Simulation summary

Calculations on amorphous WZr alloy (atomic ratio W:Zr = 71:29) with r2SCAN meta-GGA (remark: a learned potential made the glass; some cells are partly ordered) yield a harmonic cV at 100 K of 0.115 J g⁻¹ K⁻¹, a harmonic cV at 150 K of 0.136 J g⁻¹ K⁻¹, a harmonic cV at 200 K of 0.145 J g⁻¹ K⁻¹, a harmonic cV at 250 K of 0.150 J g⁻¹ K⁻¹, a harmonic cV at 300 K of 0.153 J g⁻¹ K⁻¹ and a harmonic cV at 400 K of 0.155 J g⁻¹ K⁻¹.

With r2SCAN+U, we obtain for CeIn2GaI6 [R3] an E_VBM − E_VBM(opposite spin) of 0.01 eV and an onset of opposite-spin states above the bottom of the conduction band of 0.89 eV.

Calculations on ZrMn6GaGe5 [P-6m2] with r2SCAN meta-GGA yield an average volume per atom of 14.2 Å3/atom.

Calculations on Ga3NP2 [Imm2, no. 44] with r2SCAN meta-GGA yield a transverse sound velocity vt of the polycrystalline aggregate of 3.822 km s⁻¹ and a Debye temperature ΘD from the average sound velocity of 491.8 K.

Calculations on Y2Si2O7 [P2_1/m, no. 11] with HSE06 hybrid DFT yield a calculated energy band gap of 6.39 eV.

Calculations on SrWF6 [R-3, no. 148] with r2SCAN+U yield an effective density of states in the valence band at 300 K of 1.1e+21 per cm³ and a valence-band separation Ev1 − Ev2 within the VBM spin channel of 0.00 eV.

Calculations on holes in InAlO2 [R-3m] with HSE06 + spin-orbit coupling yield a maximum power factor divided by relaxation time at 300 K of 17 ×10¹⁰ W/(m K² s), a maximum power factor divided by relaxation time at 600 K of 31 ×10¹⁰ W/(m K² s) and a maximum power factor divided by relaxation time at 900 K of 39 ×10¹⁰ W/(m K² s).

With DFT-LDA, we obtain for BaCu2GeS4 [P3121] (-0.8% biaxial strain in the (0001) plane) a calculated energy band gap of 1.01 eV. Experimentally, unstrained BaCu2GeS4 (P3121) has a band gap of 2.49 eV (UV-vis diffuse reflectance).